First-principles data

cubic Laves phase Co$_2$Y (#227) (double counting: fixed, bands: pbesol, kelvin: 600) was studied in PBEsol+DMFT at 600 K with a fixed double counting, paramagnetic, where its DMFT-calculated electronic gap of the paramagnet equals 0.0 eV, its DMFT mass enhancement 1/Z equals 1.64, its DMFT-calculated electronic heat capacity coefficient per f.u. equals 13.3 mJ/(mol K²), its DMFT long-time local moment along one axis in the paramagnetic state, maximum over sites equals 0.39 μ_B and its maximum root-mean-square z component of the instantaneous local moment in DMFT equals 1.50 μ_B. Experimentally, Co2Y (Fd-3m) has a band gap of 0 eV (a metal, no gap) and a Sommerfeld coefficient of 36.3 mJ/(mol K²). RuIrW$_2$ (#65) was studied in PBEsol+DMFT, where its Sommerfeld constant equals 7.916 mJ/(mol K²). Within r²SCAN+rVV10, CaNa$_5$Br$_7$ (#63) is found to have an entropy of lattice vibrations at 50 K of 87 J/(mol K), an entropy of lattice vibrations at 100 K of 228 J/(mol K), an entropy of lattice vibrations at 200 K of 422 J/(mol K), an entropy of lattice vibrations at 298 K of 546 J/(mol K), an entropy of lattice vibrations at 600 K of 768 J/(mol K) and an entropy of lattice vibrations at 1000 K of 933 J/(mol K). ScMg$_6$S$_8$ (#225) was studied in r2SCAN, where its energy above hull (E$_{hull}$) equals 91 meV/atom, its crystal binding energy relative to isolated atoms equals 4.15 eV/atom, its D(E$_F$) equals 0.43 per eV per atom, its unrenormalized Sommerfeld coefficient γ$_0$ equals 15.3 mJ/(mol K²) and its volumetric mass density equals 2.64 g/cc. amorphous Al56Hf44 oxynitride with 45% N was studied in r²SCAN+rVV10 (remark: a learned potential made the glass), where its vibrational contribution to the entropy at room temperature equals 1.98 k_B per atom and its zero-point energy (ZPE) equals 80.5 meV/atom. FeSbTe (#14) was studied in r2SCAN, where its energy above hull (E$_{hull}$) equals 82 meV/atom, its crystal binding energy relative to isolated atoms equals 3.17 eV/atom, its D(E$_F$) equals 0.13 per eV per atom, its unrenormalized Sommerfeld coefficient γ$_0$ equals 0.93 mJ/(mol K²), its volumetric mass density equals 7.91 g/cc and its SOC-corrected formation energy equals -0.002 eV/atom. In experiments on it, the density is 7.97 g/cm³ (arsenopyrite type, 298 K, X-ray density). Th6Mn23-type Fe$_{23}$Y$_6$ was studied in r2SCAN, where its energy above hull (E$_{hull}$) equals 0.0 meV/atom, its crystal binding energy relative to isolated atoms equals 4.57 eV/atom, its D(E$_F$) equals 0.37 per eV per atom, its unrenormalized Sommerfeld coefficient γ$_0$ equals 25.2 mJ/(mol K²) and its volumetric mass density equals 6.80 g/cc. Within r2SCAN, Ag$_5$PdBa$_6$ (#65) is found to have an energy above hull (E$_{hull}$) of 42 meV/atom, a crystal binding energy relative to isolated atoms of 2.83 eV/atom, a D(E$_F$) of 0.82 per eV per atom, an unrenormalized Sommerfeld coefficient γ$_0$ of 23.3 mJ/(mol K²) and a volumetric mass density of 6.18 g/cc. Within r2SCAN, Rh$_4$TiMg$_3$ (#166) is found to have an energy above hull (E$_{hull}$) of 3 meV/atom, a crystal binding energy relative to isolated atoms of 4.63 eV/atom, a D(E$_F$) of 0.41 per eV per atom, an unrenormalized Sommerfeld coefficient γ$_0$ of 7.76 mJ/(mol K²) and a volumetric mass density of 7.56 g/cc. CuMnHf$_4$ (#123) (-0.5% uniaxial strain parallel to [100]) was studied in PBEsol+DMFT, where its Sommerfeld constant equals 31.740 mJ/(mol K²). Within r2SCAN, co-substituted PdSn$_2$ (Cu on 2/8 Pd sites, Pb on 2/16 Sn sites) is found to have a volume change vs. the unreacted elements of -5.40 %, an enthalpy of formation of -0.2855 eV/atom and an energy relative to competing phases of 0.0377 eV/atom. SnZr$_3$O$_8$ (#215) was studied in r²SCAN, harmonic, at constant volume, where its C$_V$(298 K) from r2SCAN harmonic phonons equals 226 J/(mol K). Within PBEsol+DMFT, Co$_3$MnHf$_2$ (#166) (ε$_{biax}$ = -1.5% in the (0001) plane) is found to have a Sommerfeld constant of 44.598 mJ/(mol K²). Within r²SCAN+rVV10, amorphous Ta-Al-O (cation ratio Ta:Al = 59:41) (remark: a learned potential made the glass) is found to have a vibrational contribution to the entropy at room temperature of 2.15 k_B per atom and a zero-point energy (ZPE) of 78.9 meV/atom. Within PBEsol+DMFT, Mo2RhS2Se4 (P3m1) is found to have a Sommerfeld constant of 6.912 mJ/(mol K²). Pd5PtCu6 (Cmmm) was studied in r2SCAN, where its energy above hull (E$_{hull}$) equals 5 meV/atom, its crystal binding energy relative to isolated atoms equals 4.26 eV/atom, its D(E$_F$) equals 0.67 per eV per atom, its unrenormalized Sommerfeld coefficient γ$_0$ equals 19.0 mJ/(mol K²), its volumetric mass density equals 11.57 g/cc and its SOC-corrected formation energy equals -0.126 eV/atom.